Computed values

Formula	Space group	System	Functional	Result	experimental value
orthorhombic AlTi2	#63	-	r²SCAN	energy above hull (E_hull) 18 meV per atom; cohesive energy of the solid 4.65 eV/atom; N(EF) 0.59 per eV per atom; bare electronic specific heat coefficient γ 4.20 mJ/(mol K²); theoretical density 4.08 g/cm^3	-
RhIr	P-3m1	-	PBEsol+DMFT	γel 7.638 mJ/(mol K²)	-
hexagonal Al3CaCu2	#191	-	r²SCAN, harmonic	high-to-low edge ratio of the lowest-lying vibrational band gap at the r2SCAN level (1 if no gap opens) 1; zero-point energy (r2SCAN) 38.0 meV per atom; vibrational contribution to the entropy at 298 K using the r²SCAN functional 174.6 J/(mol K)	-
cubic AgLaSn	#216	-	PET-OMAD-S (machine-learned potential)	lowest zone-center optical phonon frequency (negative if imaginary) 116.0 cm⁻¹; isotropically averaged linear thermal expansion coefficient (TEC) at 300 K 18.09 ppm/K; Grüneisen γ(300 K) 2.420; constant-pressure heat capacity at 300 K 76.26 J/(mol K); entropy at 298.15 K 141.87 J/(mol K)	-
triclinic CaCo3O12V4	#1	-	r²SCAN+U	vibrational entropy at 50 K 22 J/(mol K); vibrational entropy at 100 K 84 J/(mol K); vibrational entropy at 200 K 238 J/(mol K); vibrational entropy at 298 K 374 J/(mol K); vibrational entropy at 600 K 676 J/(mol K); vibrational entropy at 1000 K 920 J/(mol K)	-
LaPdAu4	P-6m2	-	r²SCAN	energy above hull (E_hull) 60 meV per atom; cohesive energy of the solid 4.19 eV/atom; N(EF) 0.44 per eV per atom; bare electronic specific heat coefficient γ 6.30 mJ/(mol K²); theoretical density 13.97 g/cm^3; ΔEf with SOC -0.586 eV/atom	-
NiSbTe	P213	-	PBEsol+DMFT	γel 4.203 mJ/(mol K²)	-
Mg4Cu4SnSb3	P-43m	-	PBEsol	isotropically averaged linear thermal expansion coefficient (TEC) at 300 K 16.04 ppm/K; Grüneisen γ(300 K) 1.747; constant-pressure heat capacity at 300 K 292.3 J/(mol K); entropy at 298.15 K 407.8 J/(mol K)	-
monoclinic CrF7Pb2	#14	-	r²SCAN+U	heat capacity at constant volume (50 K) 67 J/(mol K); heat capacity at constant volume (100 K) 127 J/(mol K); heat capacity at constant volume (200 K) 192 J/(mol K); heat capacity at constant volume (298 K) 218 J/(mol K); heat capacity at constant volume (600 K) 241 J/(mol K); heat capacity at constant volume (1000 K) 246 J/(mol K)	-
Hf4Mn3Co	P2/m	-	r²SCAN	energy above hull (E_hull) 111 meV per atom; cohesive energy of the solid 5.08 eV/atom; N(EF) 0.73 per eV per atom; bare electronic specific heat coefficient γ 13.84 mJ/(mol K²); theoretical density 11.25 g/cm^3; ΔEf with SOC -0.108 eV/atom	-
orthorhombic Cu5Ni5Y2	#47	-	r²SCAN	energy above hull (E_hull) 1 meV per atom; cohesive energy of the solid 4.50 eV/atom; N(EF) 0.56 per eV per atom; bare electronic specific heat coefficient γ 15.8 mJ/(mol K²); theoretical density 7.93 g/cm^3	-
orthorhombic CrO7SbY2	#74	-	a learned potential, quasi-harmonic to first order, at constant pressure, on a structure that the potential relaxed and DFT didn't	constant-pressure heat capacity at 300 K from a machine-learning potential 208 J/(mol K)	-
CuCoCrO4	P4122	-	r²SCAN+U	heat capacity at constant volume (50 K) 13.3 J/(mol K); heat capacity at constant volume (100 K) 39.2 J/(mol K); heat capacity at constant volume (200 K) 91.7 J/(mol K); heat capacity at constant volume (298 K) 125.3 J/(mol K); heat capacity at constant volume (600 K) 159.6 J/(mol K); heat capacity at constant volume (1000 K) 168.7 J/(mol K)	-
CsRbCa2Bi2	P4mm	-	r²SCAN+rVV10	vibrational entropy at 50 K 75.0 J/(mol K); vibrational entropy at 100 K 151.2 J/(mol K); vibrational entropy at 200 K 245.4 J/(mol K); vibrational entropy at 298 K 303.0 J/(mol K); vibrational entropy at 600 K 406.8 J/(mol K); vibrational entropy at 1000 K 483.0 J/(mol K)	-
Ti2MnCoPt2Ga2	P-4m2	-	r²SCAN	energy above hull (E_hull) 94 meV per atom; cohesive energy of the solid 4.95 eV/atom; N(EF) 0.67 per eV per atom; bare electronic specific heat coefficient γ 12.64 mJ/(mol K²); theoretical density 10.7 g/cm^3; ΔEf with SOC -0.648 eV/atom	-
EuRu2As2	I4/mmm	-	r²SCAN	energy above hull (E_hull) 0.0 meV per atom; cohesive energy of the solid 4.89 eV/atom; N(EF) 0.45 per eV per atom; bare electronic specific heat coefficient γ 5.30 mJ/(mol K²); theoretical density 8.90 g/cm^3	-
orthorhombic RuTi6Zn5	#65	-	r²SCAN	energy above hull (E_hull) 42 meV per atom; cohesive energy of the solid 3.80 eV/atom; N(EF) 0.21 per eV per atom; bare electronic specific heat coefficient γ 6.0 mJ/(mol K²); theoretical density 6.57 g/cm^3	-
B20 GeMn	-	+3% uniaxial strain along [001]	PBEsol+DMFT	γel 21.20 mJ/(mol K²)	unstrained GeMn (P213): Sommerfeld coefficient = 16 mJ/(mol K²)
Na3Mn3FeS8	R-3m	-	r²SCAN	energy above hull (E_hull) 57 meV per atom; cohesive energy of the solid 3.71 eV/atom; N(EF) 0.46 per eV per atom; bare electronic specific heat coefficient γ 16.4 mJ/(mol K²); theoretical density 3.17 g/cm^3	-
orthorhombic CoNbW	#70	-	r²SCAN	energy above hull (E_hull) 107 meV per atom; cohesive energy of the solid 6.36 eV/atom; N(EF) 1.05 per eV per atom; bare electronic specific heat coefficient γ 7.44 mJ/(mol K²); theoretical density 12.7 g/cm^3; ΔEf with SOC 0.023 eV/atom	-
rhombohedral C4VWZr2	#166	on the lattice of VWTi2C4	PBEsol+DMFT	γel 6.936 mJ/(mol K²)	-
V2O	P-3m1	on the lattice of Ti2O	PBEsol+DMFT	γel 24.744 mJ/(mol K²)	-
Ag3Zn8Ga2	R-3m	-	r²SCAN	energy above hull (E_hull) 105 meV per atom; cohesive energy of the solid 1.94 eV/atom; N(EF) 0.28 per eV per atom; bare electronic specific heat coefficient γ 8.5 mJ/(mol K²); theoretical density 7.80 g/cm^3	-
monoclinic Ba2LaO6Te	#12	-	r²SCAN	energy above hull (E_hull) 136 meV per atom; cohesive energy of the solid 5.31 eV/atom; N(EF) 0.26 per eV per atom; bare electronic specific heat coefficient γ 6.1 mJ/(mol K²); theoretical density 6.33 g/cm^3; ΔEf with SOC -2.567 eV/atom	-